Calculated properties

r2SCAN run on AlB2-type CrB₂, -1% biaxial strain in the (0001) plane finished: DOS near EF (about ±0.2 eV) = 0.364 states/eV per atom, mean Fermi speed = 3.510 10⁵ m/s, spin polarisation in the vicinity of the Fermi level = 67.90 %, largest on-site spin moment = 2.081 Bohr magnetons; vs experiment: unstrained CrB2 (hexagonal C32 (AlB2-type), P6/mmm): ordered moment = 0.5 μB (single crystal, for Cr, neutron scattering)
r²SCAN+U run on NiMgAgF₆ [C2/c, No. 15] finished: average Ag vibrational frequency ωav = 144 cm-1, average Mg vibrational frequency ωav = 341 cm-1, average Ni vibrational frequency ωav = 242 cm-1, average F vibrational frequency ωav = 292 cm-1
r2SCAN run on stannite ZnCu₂GeSe₄ [I4̄2m, No. 121], +3.6% shear strain between [001] and [100] finished: minimum optical phonon frequency ω_min at the Γ point (imaginary modes negative) = 62.20 cm-1
PET-OMAD-S+D3(BJ) (machine-learned potential) run on HfW2Se8 [P-3m1] (remark: doubtful: the cell is unstable against strain in DFT) finished: second-order elastic constant C11 = 56.56 GPa, second-order elastic constant C12 = 69.20 GPa, second-order elastic constant C13 = 22.69 GPa, second-order elastic constant C33 = 30.64 GPa, second-order elastic constant C44 = 11.71 GPa
r2SCAN run on Mn22AlC6 [Fm-3m] finished: Mn 3d electron count per atom (filled states) = 5.7, Mn 3d-band center vs. EF (occupied states) = -2.89 eV, Al 3p electron count per atom (filled states) = 2.6, Al 3p-band center vs. EF (occupied states) = -3.83 eV, C 2p electron count per atom (filled states) = 3.5, C 2p-band center vs. EF (occupied states) = -5.34 eV
r²SCAN+U run on Ru₂CoSr₆O₁₂ [C2/m, No. 12] finished: electron effective mass along the b axis = 17 m_0
r²SCAN+rVV10 run on La6P5 [C2/m] finished: B0 = 62 GPa
r²SCAN+U shifted to the HSE06 gap run on Cu₃CoO₆H₆Cl₂ [P2₁, No. 4] finished: long-wavelength refractive index = 1.82, electronic dielectric constant = 3.32, optical constant n at 589 nm = 1.87, long-wavelength birefringence = 0.081, 589 nm birefringence = 0.108, V-number = 21
r²SCAN+rVV10 and r²SCAN run on Cd2TeSe [R3m] finished: electron–LO-phonon coupling constant αe = 0.316, electron polaron binding energy Ep = 7.2 meV, polaron-renormalized electron effective mass = 0.093 m_0, Fröhlich electron-phonon coupling parameter for holes = 0.762, binding energy of the hole polaron = 17 meV, hole polaron effective mass = 0.61 m_0
DD-RSH-CAM run on AuCa₂Sb [Fm3̄m, No. 225], Vac_Sb finished: (+1/0) CTL above the VBM = 0.18 eV, (+1/0) CTL below the CBM = 0.00 eV
HSE06 run on Ir₂S₃ [Pbcn, No. 60], (010) surface plane, S termination above 2 S, from the bulk band edges finished: VBM depth below vacuum = 6.3 eV
r²SCAN+rVV10 run on amorphous Zn54In46 oxide (remark: a learned potential made the glass) finished: mass per unit volume = 6.273 g/cm3, elastic modulus = 98.955 GPa, average cation CN = 4.793, bond length averaged over all bonds = 2.076 Å, E_form = -1.648 eV atom⁻¹
r2SCAN run on BeNb₄Si [P4/mcc, No. 124], (201) surface plane finished: work function φ = 3.9 eV
HSE06+BSE run on GaSnNaF₆ [P312, No. 149] finished: binding energy E_bind of the lowest momentum-direct exciton = 1.000 eV, photon energy of the first optically allowed exciton resonance = 4.267 eV, index of refraction n at a wavelength of 589 nm accounting for electron-hole attraction = 1.782
r2SCAN run on Zr₃NaN₄ [R3̄m, No. 166] finished: average volume per atom = 13 A^3/atom
r²SCAN+U run on Mn₂Na₁₄O₉ [P3̄, No. 147] finished: μ_0M_s = 0.33 T
HSE06 run on Zn₂CaGeSi [I4̄m2, No. 119] finished: average volume per atom = 19 A^3/atom
r2SCAN run on La5ZnGa2 [I4/mcm] finished: heat of formation = -0.4 eV atom⁻¹
r2SCAN run on CoCa₂ [I4/mmm, No. 139] finished: magnitude of CQ(Co) = 53.0 MHz, highest ν_NQR(Co) = 11.4 MHz
PBEsol run on RhTi₂ [I4/mmm, No. 139], +1% biaxial strain in the (100) plane finished: minimum optical phonon frequency ω_min at the Γ point (imaginary modes negative) = 172.3 cm-1
r²SCAN with spin–orbit coupling run on monoclinic Ga₂S₃, valence-band holes finished: (PF/τ)_max (300 K) = 11 ×10¹⁰ W/(m K² s), (PF/τ)_max (600 K) = 23 ×10¹⁰ W/(m K² s), (PF/τ)_max (900 K) = 29 ×10¹⁰ W/(m K² s)
PBEsol run on ordered Hf₀.₅Ti₀.₅Se₂ [Pmn2₁, No. 31], on the lattice of HfTiS4 finished: DOS near EF (about ±0.4 eV) = 0.366 states/eV per atom
r2SCAN run on CrBa₃O₆ [R3̄, No. 148] finished: total magnetic moment per atom = 0.0 μ_B/atom
HSE06 run on ZnMg₃Ge₄As₈ [P1, No. 1] finished: calculated bandgap energy = 1.3 eV
r²SCAN+rVV10 run on TaTi₃Se₈ [R3̄m, No. 166] finished: layer exfoliation energy = 20.2 meV Å⁻², E_exfol/atom = 73 meV/atom, exfoliation energy for a more favorable stacking order = 22.7 meV Å⁻², N(EF) of the monolayer = 0.47 per eV per atom, Φ_monolayer = 5.25 eV
r2SCAN run on Sn₃Ca₇O₂ [Cmmm, No. 65], (010) surface plane (remark: on (010), N next to Ca, H to Ca and Sn) finished: Ea(NH₃* dissociation, r2SCAN) = 1.38 eV, NH₃ dissociation barrier starting from the gas-phase molecule at the r2SCAN level = 0.56 eV, r2SCAN saddle-point energy for NH₃ dissociation = 0.564 eV
r²SCAN+U run on Ni₂SrF₆ [P3̄1m, No. 162] finished: heat of formation = -2.9 eV atom⁻¹
HSE06+D3(BJ) run on Sn₄S₅Se₂Te [P3m1, No. 156] (remark: doubtful: it includes the strain energy of another functional's geometry) finished: heat of formation = -0.5 eV atom⁻¹
PBEsol run on AgCs₂I [P4/mmm, No. 123] (remark: without LO-TO splitting) finished: maximum zone-center phonon frequency (no LO-TO splitting) = 67 cm-1
r²SCAN+rVV10 run on glassy Si–K–O (27.5 at.% Si, 11.8 at.% K and 60.8 at.% O) (remark: a learned potential made the glass) finished: mass per unit volume = 2.267 g/cm3, elastic modulus = 41.096 GPa, average cation CN = 4.825, bond length averaged over all bonds = 2.169 Å, E_form = -2.845 eV atom⁻¹
AM05 run on spinel FeCr2S4 [Fd-3m] finished: total magnetic moment per atom = 0.3 μ_B/atom; vs experiment: saturation moment per atom = 0.2686 μB (normal spinel, single crystal, 4.2 K, SQUID magnetometry)
PBEsol+SOC run on PdMnSeS₃ [Cm, No. 8], +1.6% uniaxial strain along [010] finished: total magnetic moment per atom = 0.5 μ_B/atom